DFT results

Pt3Si (C2/m), -3% biaxial strain in the (100) plane, other dimensions held by DFT-HSE06 => calculated energy gap 0.00 eV
Hf2CoAl3 (Cmmm), on the lattice of Ti2CoAl3 by vdW-DF-C09 => calculated energy gap 0.00 eV
Fe₄MoHf₅ (P4/mmm, #123), (110) surface plane, 4.4 Å film by DFT-HSE06 => calculated energy gap 0.00 eV
2H-WSe2 (P63/mmc) by r2SCAN+rVV10+SOC => calculated energy gap 1.04 eV [observed: band gap = 1.2 eV (indirect)]
Er2UO6 (Immm) by DFT-HSE06 (remark: 4f levels left out) => calculated energy gap 3.03 eV
C₅H₄AgF₃N₂O₃S (C2/c, #15) by DFT-HSE06 => calculated energy gap 3.09 eV
γ-InSe by HSEsol => calculated energy gap 1.19 eV [observed: band gap = 1.26 eV (300 K, Photoluminescence)]
ZrCuAgS₃ (Cmcm, #63) by DFT-r2SCAN => calculated energy gap 0.78 eV
FeNi₃ (Pmmn, #59) by DFT-PBEsol => calculated energy gap 0.00 eV
PbLiRbF₆ (P312, #149), on the lattice of RbLiGeF6 by GW (G₀W₀@PBEsol) => calculated energy gap 7.20 eV
AgPdTa₃ (I4mm, #107) by DFT-r2SCAN => calculated energy gap 0.00 eV
InZn₃Ag₄Ba₂ (P4̄m2, #115) by DFT-r2SCAN => calculated energy gap 0.00 eV
RbFrSeO₃ (P3̄m1, #164) by DFT-r2SCAN => calculated energy gap 4.60 eV
AgSr₂Sb₂ (C2/m, #12) by DFT-HSE06 => calculated energy gap 0.00 eV
In₂Tl₂Rb₃CsTe₄ (Pm, #6) by DFT-HSE06 => calculated energy gap 1.54 eV
KHS (P2₁/m, #11) by PBEsol+D3 => calculated energy gap 3.29 eV